DFT results

DFT-r2SCAN predicts that Lu2C3N6 (C2/m) has a mean atomic volume of 12.0 Å³ per atom. Experiment gives Lu2C3N6 (R32) a volume of 15.16 Å³/atom (293 K, diffraction).

DFT-r2SCAN predicts that potassium bismuth osmium oxide (K3BiOs2O9) (P-3m1) has a net magnetic moment μ of 0.00 Bohr magnetons per atom.

DFT (LDA) predicts that magnesium mercury sulfide (MgHgS2) (R-3m) (+0.5% biaxial strain in the (0001) plane) has a strain energy of 0.175 meV per atom and an average in-plane stress (tensile positive) of 0.369 GPa.

DFT-r2SCAN predicts that CrNiGe (P-62m) has an unsigned quadrupole coupling constant (QCC) of Ni of 5.48 MHz and a frequency of the uppermost Ni NQR line of 3.10 MHz.

r2SCAN+rVV10 gives MgSnSi2O6 (R3) an electron band mass of 1.32 m_0.

DFT-r2SCAN gives Sr2ScAlO5 (Cmc21) a vibrational free energy at 50 K of 64 meV per atom, a vibrational free energy at 100 K of 63 meV per atom, a vibrational free energy at 200 K of 54 meV per atom, a vibrational free energy at 298 K of 37 meV per atom, a vibrational free energy at 600 K of -50 meV per atom and a vibrational free energy at 1000 K of -222 meV per atom.

r2SCAN+rVV10 gives C7H7CuINO (P212121) a Vzz(N) of -7.16 ×10²¹ V/m², a (Vxx − Vyy)/Vzz at the N site of 0.34, an unsigned quadrupole coupling constant (QCC) of N of 3.54 MHz, a frequency of the uppermost N NQR line of 2.95 MHz, a Vzz(Cu) of -5.38 ×10²¹ V/m² and a (Vxx − Vyy)/Vzz at the Cu site of 0.44.

r2SCAN+rVV10 gives AgSn3Se6 (R3) a reflectance trough wavelength of 390 nm and a reflectance at the dip of 29 %.

r2SCAN + spin-orbit coupling gives yttrium cobalt copper germanide (YCoCuGe2) (I-4m2) an orbital moment μL of Co for spins parallel to the c axis of 0.073 μB, an orbital moment μL of Cu for spins parallel to the c axis of 0.006 μB, a Co orbital magnetic moment (spin quantization axis along a) of 0.065 μB and a Cu orbital magnetic moment (spin quantization axis along a) of 0.001 μB.

DFT-r2SCAN predicts that strontium magnesium titanium nitride (SrMg3TiN4) (Cm) (remark: signs depend on the cell's orientation) has a piezoelectric modulus d31 of -2.3 pC/N, a piezoelectric modulus d32 of 1.7 pC/N, a piezoelectric modulus d33 of 2.5 pC/N and a piezoelectric modulus d35 of 3.0 pC/N.

r2SCAN+rVV10 shifted to the HSE06 gap predicts that potassium magnesium protactinium selenide (K3Mg2PaSe6) (C2/m) has an optical absorption edge at 1 μm⁻¹ (direct transitions only) of 3.14 eV, a computed optical absorption onset relative to Eg of 0.26 eV, an optical absorption edge at 10 μm⁻¹ (direct transitions only) of 3.29 eV, a linear absorption coefficient (direct transitions, 589 nm) of 0.00 per μm and a theoretical maximum power conversion efficiency of a 0.5 μm thick solar cell from direct absorption of 3.2 %.

evGW0@r2SCAN predicts that tetragonal calcium titanate (+1.5% uniaxial strain along [110]) has a computed band gap Eg of 4.34 eV. Experimentally, unstrained CaTiO3 (orthorhombic perovskite, Pnma) has a band gap of 3.5 eV.